Simulation summary

With r²SCAN, we obtain for Rh<sub>5</sub>Zn<sub>6</sub> (#71) an elastic stiffness constant C<sub>44</sub> of 78.4 GPa, an elastic stiffness constant C<sub>55</sub> of 38.8 GPa and an elastic stiffness constant C<sub>66</sub> of 82.7 GPa.
Calculations on ScTi2InN (P4/mmm) with GGA-PBEsol yield an E<sub>form</sub> of -1.05 eV per atom.
With r²SCAN, we obtain for CaLaZn4 (F-43m) an E<sub>form</sub> of -0.30 eV per atom.
When CdSe (P63mc) is measured, the volume is 28.05 Å³/atom (diffraction). Calculations on CdSe (P42/mnm) with r2SCAN+rVV10 yield an average volume per atom of 29.8 Å³ per atom.
Calculations on YCo<sub>2</sub>RuC (#123) with r²SCAN yield an E<sub>form</sub> of -0.10 eV per atom.
With GGA-PBEsol, we obtain for SnZrCl<sub>6</sub> (#148) (-0.8% strain applied along the [0001] axis) a lowest optical phonon frequency at Γ (imaginary shown as negative) of 51.34 cm⁻¹.
With r2SCAN+rVV10, we obtain for C4H7AsO2S2 (P212121) an average volume per atom of 11.1 Å³ per atom.
With PBEsol+DMFT at 600 K with no U on the anions, paramagnetic, at long wavelengths, we obtain for Pr<sub>2</sub>Fe<sub>2</sub>O<sub>3</sub>Te<sub>2</sub> (#139) (double counting: following, bands: pbesol, kelvin: 600, wavelength: 633) a zero-frequency electronic refractive index n(0) within DMFT of 2.83.